When tetragonal GeS<sub>2</sub> [I-42d, no. 122] is calculated with at 0 K, r2SCAN+rVV10, the maximum r<sub>ij</sub>^S is 4.90 pm/V, the clamped Pockels figure of merit n³r maximised over direction is 63.8 pm/V and the max. n³r^S/ε (ε parallel to the field) is 7.93 pm/V.

We ran DFT-PBE on orthorhombic Nd<sub>2</sub>CoNiGa<sub>2</sub> [Pmc2<sub>1</sub>, no. 26] and found that its formation energy is -0.5 eV atom⁻¹.

We ran PBE+D4 on tetragonal AlBN<sub>2</sub> [P-4m2, no. 115] and found that its cell volume per atom is 8 A^3/atom.

When trigonal LiCuIn<sub>2</sub>O<sub>4</sub> [P-3m1, no. 164] (element: Li) is calculated with a learned potential, harmonic, on a structure that the potential relaxed and DFT didn't, the frequency of the softest zone-centre optic mode with a machine-learning interatomic potential (negative when imaginary) is 45 cm-1, the ω<sub>max</sub>(Γ) (MLIP, no LO-TO splitting) is 720 cm-1, the minimum phonon frequency over cell-doubling q-points with a machine-learned interatomic potential (negative values denote imaginary frequencies) is 25 cm-1, the imaginary soft-mode frequency from an ML potential (most negative value, 0 if none) is 0 cm-1, the upper limit of the phonon spectrum predicted by an ML potential is 754 cm-1 and the first moment of the normalised phonon DOS from a machine-learned potential is 315 cm-1.

We ran DFT (r2SCAN) on CuBe2F6 [C2/m] (remark: the magnetic order is undecided) and found that its largest atomic magnetic moment is 0.76 μ_B, its magnetization is 0.10 T and its magnetic energy difference ΔE = E<sub>other</sub> − E<sub>FM</sub> (lowest-energy other order) is 0.0 meV per magnetic atom.

We ran DFT-PBE on rhombohedral CdGeN<sub>2</sub> [R-3m, no. 166] and found that its lowest zone-center optical phonon frequency (negative if imaginary) is 75.28 cm-1.

We ran DFT (r2SCAN) on tetragonal KInI<sub>2</sub> [P4/mmm, no. 123] and found that its cell volume per atom is 39 A^3/atom.

We ran DFT (r2SCAN) on BaFeO3 [R3m] and found that its largest atomic magnetic moment is 3.61 μ_B, its magnetization is 0.27 T and its magnetic energy difference ΔE = E<sub>other</sub> − E<sub>FM</sub> (lowest-energy other order) is -116 meV per magnetic atom. In the lab, BaFeO3 (cubic perovskite, Pm-3m) shows a saturation moment per atom of 0.7 μB (powder, in a saturating field, magnetisation).

When cubic Li<sub>3</sub>Rh<sub>2</sub>Si<sub>2</sub> [I-43m, no. 217] is calculated with DFT (r2SCAN), the mass per unit volume is 4.78 g/cm3, the ΔE vs. competing phases is -95 meV atom⁻¹, the cohesive energy is 4.29 eV atom⁻¹ and the N(E<sub>F</sub>) is 0.27 per eV per atom.

When Hg2GeF6 [P-1] is calculated with hybrid DFT (HSE06), the calculated min. direct gap is 4.08 eV.

We ran DFT (LDA) on KLiTe [P4/nmm] (-1% uniaxial strain along [001]) and found that its elastic strain energy is 0.255 meV atom⁻¹ and its uniaxial tensile stress (negative in compression) is -0.271 GPa.

When rhombohedral AlVMo<sub>2</sub>O<sub>6</sub> [R-3, no. 148] is calculated with r2SCAN+U, the mass per unit volume is 5.74 g/cm3 and the ΔE vs. competing phases is 14 meV atom⁻¹.

When rhombohedral Bi [R-3m] (at 1 GPa) is calculated with DFT-PBE, the cell volume per atom is 36 A^3/atom. Experiment gives Bi (R-3m) at ambient pressure a volume of 35.07 Å³/atom (78 K, diffraction).

We ran rev-vdW-DF2 on Sr2SnN [Cmcm] and found that its formation energy is -0.7 eV atom⁻¹.

When rhombohedral GeTe (-1% equibiaxial strain in (0001)) is calculated with DFT-PBEsol, the cell volume per atom is 26 A^3/atom. Experiment gives unstrained GeTe (Fm-3m) a volume of 27.16 Å³/atom (diffraction).

When orthorhombic Na<sub>2</sub>NiCl<sub>4</sub> [Cmmm, no. 65] is calculated with r2SCAN+U, the calculated min. direct gap is 3.54 eV.